DFT results

Ag3PSe4 (I-42m) by HSE06 + spin-orbit coupling → undoped conductivity over relaxation time (a, 900 K) 0.0041 ×10¹⁸ per Ω m s, undoped conductivity over relaxation time (c, 900 K) 0.0035 ×10¹⁸ per Ω m s
FePd3 (Pmmn), parallel spins by r2SCAN meta-GGA → magnetic moment 1.1 μB per atom; vs experiment: FePd3 (Pm-3m): saturation moment per atom 1.09 μB (experimental moment per formula unit)
Cs5CoSO2 (P4/mmm) by LDA+U → largest spin moment on one atom 1.844 μB
Hf2N2Se (P63/mmc) by r2SCAN meta-GGA → electron Frohlich coupling 0.738, electron polaron binding 42 meV, electron polaron mass 0.49 m_e, hole Frohlich coupling 0.735, hole polaron binding 42 meV, hole polaron mass 0.50 m_e
Ba3SrNb2O9 (P-3m1), Au_Nb defect, 1 in every 4 substituted by r2SCAN+rVV10 → calculated widest gap near the Fermi level 2.519 eV, calculated gap between filled and empty levels 2.519 eV
PdPt2Au (R-3m) by r2SCAN meta-GGA → absorption of a small sphere in water (400 to 700 nm) 15 μm²/μm³, absorption of a small sphere in water (700 to 1350 nm) 2.9 μm²/μm³
Hf3Co2Zn3 (P-62m) by r2SCAN meta-GGA → magnetic moment 0.0 μB per atom
SrRhPdSb2 (P4/nmm) by r2SCAN meta-GGA → mean Bader charge (Sr) 1.44 e, mean Bader charge (Rh) -0.63 e, mean Bader charge (Pd) -0.76 e, mean Bader charge (Sb) -0.03 e
NaPbIrH6 (F-43m) by OFR2 → calculated smallest direct gap 2.173 eV
TaMoPt8 (Cmmm) by DFT (PBEsol) → calculated band gap 0.0 eV
bismuth vanadate (Pbcn), Vac_O defect, 8d site (0.15, 0.31, 0.04) by r2SCAN with HSE06 band edges (remark: further charges may be stable) → zero phonon line (hole capture at charge +1) 2.98 eV, relaxation energy (hole capture at charge +1) 1.06 eV, mean phonon energy (hole capture at charge +1) 67 meV, lower bound on the Huang Rhys factor (hole capture at charge +1) 15.7, classical barrier to nonradiative capture (hole capture at charge +1) 0.87 eV, emission peak if radiative (hole capture at charge +1) 1.92 eV
NbHBr6 (P-1) by r2SCAN+rVV10 → mean Bader basin volume (Nb) 12.2 Å³, mean Bader basin volume (H) 3.5 Å³, mean Bader basin volume (Br) 34.8 Å³
CrRh2Te4 (C2/m) by r2SCAN meta-GGA → rms displacement along one axis at 0 K (Cr) 0.047 Å, rms displacement along one axis at 0 K (Rh) 0.036 Å, rms displacement along one axis at 0 K (Te) 0.036 Å
Li3Ni2F7 (Cmc21) by r2SCAN+U → distance to the next valence band of its spin 0.00 eV
CdZn2S3 (Cc), neutral Zn vacancy by r2SCAN+rVV10 → change of the net moment by a vacancy 0.00 μB
Y5Mg2Ni2 (Cmce) by r2SCAN meta-GGA → mean Bader basin volume (Y) 21.3 Å³, mean Bader basin volume (Mg) 35.3 Å³, mean Bader basin volume (Ni) 26.8 Å³
CdHOBr (P63mc) by r2SCAN+D3(BJ) → lowest optical phonon at the zone centre (negative if imaginary) 35.69 cm⁻¹, mean electronic relative permittivity 3.838, long-wavelength refractive index (mean over directions) 1.959, birefringence (extraordinary less ordinary index) -0.060
diniobium nitride (P4/mmm) by r2SCAN meta-GGA → volume 14 Å³ per atom
C2/m Gd3BiO3(20-1) on Fd-3m Ge(111), fit 2 by r2SCAN+rVV10 with HSE06 band edges (remark: 4f levels left out) → valence offset (film less substrate) 0.302 eV, conduction offset (film less substrate) 0.252 eV
Ra2SrTi3O9 (Cmm2) by r2SCAN meta-GGA → electron density of states mass 1.6 m_e, effective density of conduction states at 300 K 4.9e+19 per cm³, distance to the next conduction band 0.54 eV, hole mass 1.7 m_e, hole density of states mass 4.3 m_e, effective density of valence states at 300 K 2.3e+20 per cm³
Ti8C4N3 (C2/m) by r2SCAN meta-GGA → unscreened plasma energy of free electrons 3.58 eV, least unscreened plasma energy over polarisations 3.40 eV, lowest plasmon 12.30 eV, sunlight absorbed by an opaque piece 48 %, daylight through a 10 nm film 34 %, width of hyperbolic range 0.00 eV
Sr8P2N3 (C2/m) by r2SCAN+rVV10 → mean Bader charge (Sr) 1.33 e, mean Bader charge (P) -2.15 e, mean Bader charge (N) -2.02 e
Hf3ZrCN2 (I4mm) by MACE-MPA-0 (machine-learned potential) (remark: without LO-TO splitting) → highest zone-center phonon 563 cm⁻¹
Sr2ZnBiP (P21/m), Li_Zn defect by HSE06 hybrid DFT → transition level above valence band (0/-1) 0.00 eV, transition level below conduction band (0/-1) 0.84 eV